What is the electron affinity of Y? It is 30 kJ/mol.

Tables give the electron affinity of Zr as 42 kJ/mol.

The measured electron affinity of Nb is 89 kJ/mol.

The electron affinity of Mo is 72 kJ/mol.

For Ru, the electron affinity is 101 kJ/mol.

In the gas phase, Rh has an electron affinity of 110 kJ/mol as a free atom.

For Pd, the electron affinity is 54 kJ/mol.

Ag's electron affinity is 126 kJ/mol.

What is the electron affinity of Cd? It is zero or negative, since the atom doesn't bind an extra electron.

The element In has an electron affinity of 37 kJ/mol.